| Crystal | Symmetry | System | Method | Remark | Calculated bandgap [eV] | measured |
|---|---|---|---|---|---|---|
| WCr | Imma | (001) surface, 4.3 Å film | r2SCAN+rVV10 | - | 0.00 | - |
| 1T'-MoTe2 | - | - | HSE06 hybrid DFT | - | 0.00 | MoTe2 (1T', P21/m): optical gap = 0.06 eV (monolayer, mechanically exfoliated, approximate, FTIR absorption) |
| ScOF | Pbca | - | HSE06 hybrid DFT | - | 6.53 | - |
| KMgAuSe2 | Cmme | - | HSE06 hybrid DFT | - | 2.85 | - |
| RuLa2CaO6 | P21/c | - | r2SCAN meta-GGA | - | 0.50 | - |
| AuTiZr2C | P4/mmm | - | r2SCAN meta-GGA | - | 0.00 | - |
| Mo6InRbSe6 | P-6 | - | r2SCAN meta-GGA | - | 0.00 | - |
| Cu2ZnGeS1.5Se2.5 | I-42m | statistically disordered mixed crystal | HSE06 hybrid DFT | - | 1.09 | - |
| BiAl8As7 | F-43m | - | r2SCAN meta-GGA | - | 1.06 | - |
| Tl2Cs2TeSe2 | C2/m | - | HSE06 hybrid DFT | - | 0.69 | - |
| NiCa2 | I4/mcm | - | HISS+SOC | - | 0.00 | - |
| SmP3O9 | C2221 | - | HSE06 hybrid DFT | 4f levels left out | 7.53 | - |
| double perovskite TaAlCa2O6 | - | start: r²SCAN | GW (G0W0@r2SCAN) | - | 6.67 | - |
| In3AlRh2Cu2Fe4Hf4 | Fmm2 | -0.5% biaxial strain in the (001) plane | DFT (PBEsol) | - | 0.00 | - |
| SmN | Fm-3m | - | HSE06 hybrid DFT | 4f levels left out | 0.66 | SmN (Fm-3m): optical gap = 1.3 eV (give or take 0.1, at an unstated temperature, by optical reflection and transmission, on a polycrystalline film) |
| U2Ca3Na6O12 | C2 | - | HSE06 hybrid DFT | - | 3.79 | - |